First-principles data

C₁₂H₈BrFO [Cc, monoclinic] / r2SCAN+rVV10 / electron effective mass: 4.40 m₀
Bi₂W₂O₉ [Pbcn, orthorhombic] / r²SCAN / shear modulus: 52.3 GPa / tensile modulus: 125 GPa / ν: 0.20 / crystal density: 8.73 g cm⁻³ / bulk modulus: 67.6 GPa / universal elastic anisotropy index: 0.20
K2TaNbO6 [Imm2] / r²SCAN / wavenumber of the lowest-lying optical phonon at the Brillouin zone centre (negative if imaginary): -30.69 cm-1 / average ε∞: 4.934 / isotropically averaged refractive index n(λ → ∞): 2.221; vs experiment: KTa0.5Nb0.5O3 (alloy): refractive index 2.275 (film, at 488 nm)
NiRhZn₆ [Fmmm, orthorhombic] / r²SCAN / main component Vzz of the EFG tensor at Ni: -3.18 ×10²¹ V/m² / quadrupole asymmetry parameter for nickel: 0.18 / size of the Ni NMR quadrupolar coupling CQ: 12.4 MHz / highest Ni NQR frequency: 6.25 MHz / main component Vzz of the EFG tensor at Rh: -3.80 ×10²¹ V/m² / quadrupole asymmetry parameter for rhodium: 0.59
Ca₃MnNi₈ [R3m, rhombohedral] / r²SCAN / B0: 112 GPa
Ba₃Au₄Al₂ [C2/m, monoclinic] / r²SCAN / 5p orbital population per Ba atom (occupied states): 6.0 / centroid of the occupied Ba 5p PDOS (EF = 0): -14.00 eV / 5d orbital population per Au atom (occupied states): 9.7 / centroid of the occupied Au 5d PDOS (EF = 0): -4.78 eV / 3p orbital population per Al atom (occupied states): 2.6 / centroid of the occupied Al 3p PDOS (EF = 0): -2.61 eV
Sr₃V₂O₈ [C2, monoclinic] / PET-OMAD-S (machine-learned potential) (remark: doubtful) / mean atomic volume: 13.8 Å³ per atom; vs experiment: Sr3V2O8 (R-3m): volume 14.10 Å³/atom (diffraction)
LiBa₃RuIrO₉ [P6₃mc, hexagonal] / r²SCAN / effective DOS Nv (T = 300 K): 2.4e+20 cm⁻³ / VB1–VB2 splitting in the spin channel of the VBM: 0.01 eV / absolute energy difference between the majority- and minority-spin VBMs: 0.28 eV
CuBe₄AlO₆(10-10) slab [P6₃/mmc, hexagonal] / r2SCAN+U / E_surf: 1.43 J m-2
n = 2 Ruddlesden–Popper Sr₃Ti₂O₇, N-for-O substitution, 8g site at (0, 0.5, 0.1) / r2SCAN with HSE06 band edges / PL band width W(300 K) for electron capture by the 0 state: 0.68 eV
Bi6Se4S2Te3 [P-1] / rev-vdW-DF2 / mh* (harmonic average over directions): 0.262 m₀ / total energy with respect to the Cm-ordered phase: 0.324 meV/atom
CoBi₂O₆ [P-31m, trigonal], +1.6% uniaxial deformation along [0001] / SevenNet-l3i5 (machine-learned potential) / strain energy per atom: 0.790 meV/atom / uniaxial normal stress (compression negative): 1.167 GPa
Li2MgTiO4 [I-4m2] / r²SCAN / energy above the hull (EAH): 28 meV/atom / atomisation energy per atom: 5.48 eV per atom / crystal density: 3.51 g cm⁻³
LiNbO3-type FeScO3 [R3c], at 300 K / r2SCAN+U / phonon frequency below which 50% of the heat is carried for a grain size of 100 nm: 122 cm-1 / phonon frequency below which 90% of the heat is carried for a grain size of 100 nm: 272 cm-1
KLi₂As [Pmmn, orthorhombic] / PBEsol / calculated smallest valence-to-conduction band gap at the same k-point: 0.738 eV
Sc6MgBi2 [P-62m] / r²SCAN / size of the Bi NMR quadrupolar coupling CQ: 68.7 MHz / highest Bi NQR frequency: 11.5 MHz